Ba4NaSb3O12 in Im-3m, #229
functional: r²SCAN0
ε∞: 3.62

Li2RbBr3 in Immm, #71
functional: HSE
computed bandgap energy: 5.51 eV

wolframite-type magnesium tungstate in P2/c, #13
functional: PBE+U
a-axis lattice constant: 4.739 Å
cell length b: 5.743 Å
length of lattice vector c: 4.986 Å
angle β between lattice vectors a and c: 90.81 degrees
expt.: a = 4.689, b = 5.675, c = 4.929 Å (on the paper's own axes)

Ruddlesden-Popper Zr2Ba3S7 in P42/mnm, #136
functional: HSE06+D3
computed bandgap energy: 1.54 eV
expt.: band gap = 1.28 eV (single crystal, 295 K, photoluminescence peak)

orthorhombic SiSe2 in Ibam, As on Si's site
functional: r²SCAN+rVV10, against HSE06's band edges
donor ionization energy ΔED from the conduction band edge: 1.92 eV
acceptor charge transition level referenced to the VBM: 1.48 eV
deepest defect energy level (above the VBM or below the CBM, whichever is closer): 1.14 eV

Zn3ZrSc2 in P4/mmm, #123
functional: r²SCAN
real dielectric function ε1(633 nm): 3.7
imaginary part of the dielectric constant at a wavelength of 633 nm: 21

Sn5AuAs4 in I4/mmm, #139
functional: r²SCAN
shear elastic modulus: 32.9 GPa
elastic modulus (E): 85.4 GPa
Poisson's ratio (μ): 0.30
D_calc: 7.66 g/cm3
bulk modulus −V(∂P/∂V): 70.9 GPa
elastic anisotropy (universal index): 1.6

Au6MgCa in P4/mmm, #123
functional: r²SCAN
enthalpy of formation: -0.44 eV/atom

AlSc2Si2 in Immm, #71
functional: HSE
mean atomic volume: 17.4 Å³ per atom

Fm-3m ScAs(100) on I-42d AgGaS2(110)
functional: r²SCAN+rVV10 with HSE06 band edges
remark: this method failed a lab check: a barrier's change between two metals on one substrate
Schottky barrier height for electrons: 0.90 eV
Schottky barrier height for holes: 1.37 eV

VKOBr4 in C2, #5
functional: r²SCAN+rVV10 shifted to the HSE06 gap
computed onset energy in excess of the band gap Eg: 0.06 eV
direct absorption edge (α = 10 μm⁻¹): 2.08 eV
ideal PCE at 0.5 μm absorber thickness (direct transitions only): 22.9 %

ErAu2 in I4/mmm
functional: revPBE+D3
enthalpy of formation: -0.87 eV/atom

cubic indium oxide, Si_In–V_In pair
functional: HSE
remark: the host may rearrange around Si_In–v_In(+3); v_In(+2) can rearrange into a lower defect; the host may rearrange around v_In(+2)
binding energy Eb (positive if bound) for Si_In (q = +1) + V_In (q = +2) → (Si_In-V_In) (q = +3): 0.83 eV

VRaCsSe4 in P21/m, #11
functional: r²SCAN+rVV10
electric field gradient (EFG) Vzz at vanadium nuclei: -1.49 ×10²¹ V/m²
EFG asymmetry parameter η at the V site: 0.69
abs(CQ) for V: 1.87 MHz
frequency of the uppermost V NQR line: 0.380 MHz

Cu2RhMg3 in P4/mmm, #123
functional: r²SCAN
Fermi-level DOS projected onto Rh 4d orbitals (per eV per Rh atom): 0.36
Fermi-level DOS projected onto Cu 3d orbitals (per eV per Cu atom): 0.063

InGaN2 in Pmc21, holes
functional: r²SCAN with spin–orbit coupling
remark: The undoped crystal's own electrons and holes change the coefficient by 10 μV/K or more up to 10¹⁸ per cm³ at 900 K, and the second set's often at heavier doping and lower temperature too. Those values hang on the gap, and on giving electrons and holes the same relaxation time. r2SCAN usually makes a gap too narrow. HSE06 gives these bands a gap of 1.60 eV
peak relaxation-time-normalized power factor at 300 K with S at least 100 μV K⁻¹ in absolute value: 5.8 ×10¹⁰ W/(m K² s)

Ga4Ir4Ba3 in I-43m, #217
functional: r²SCAN
real dielectric function ε1(633 nm): -0.47
imaginary part of the dielectric constant at a wavelength of 633 nm: 17

melilite-type barium magnesium disilicate, Al_Si defect
functional: r²SCAN with HSE06 band edges
remark: further charges may be stable
ZPL energy for electron capture by the 0 charge state: 4.30 eV
relaxation energy E_rel (electron capture, initial charge 0): 1.28 eV
average phonon energy for electron capture in charge state 0: 58 meV
HR factor S, lower limit (e⁻ capture, charge state 0): 21.9
classical ΔEb for nonradiative electron capture at charge 0: 1.79 eV
emission maximum assuming radiative electron capture by a center of charge 0: 3.02 eV

BiAlSe in P21/m, #11, ultrathin sheet, layer count 1
functional: HSE06+D3
cleavage energy: 0.18 J/m^2

Sn2Sc6B in Fm-3m, #225
functional: r²SCAN
mean atomic volume: 21.4 Å³ per atom

PdTlH2F8 in P-1, #2
functional: r²SCAN+rVV10
effective mass of electrons in the layer plane: 0.94 m₀
density of states effective mass for electrons: 1.0 m₀
conduction band effective density of states Nc at 300 K: 2.6e+19 cm^-3
CB1–CB2 separation within the CBM spin channel: 0.21 eV
hole mass: 9.4 m₀
in-plane hole effective mass m*h,∥: 7.9 m₀

(110)-oriented Ni2Co5Mn3 surface in P4/mmm, #123, 5.2 Å thick film
functional: GGA-PBEsol
remark: not the ground state
average DOS within approximately ±0.2 eV of the Fermi level: 1.203 states/eV per atom
spin polarisation in the vicinity of the Fermi level: -47.78 %
maximum spin magnetic moment on a single atom: 3.806 μB

NiMo2 in I4/mmm, #139
functional: r²SCAN
small-sphere absorption in water over the 400–700 nm range: 8.2 μm²/μm³
small-sphere absorption in water over the 700–1350 nm range: 2.9 μm²/μm³

NiMgSrH4 in P213, #198
functional: r²SCAN
enthalpy of formation: -0.49 eV/atom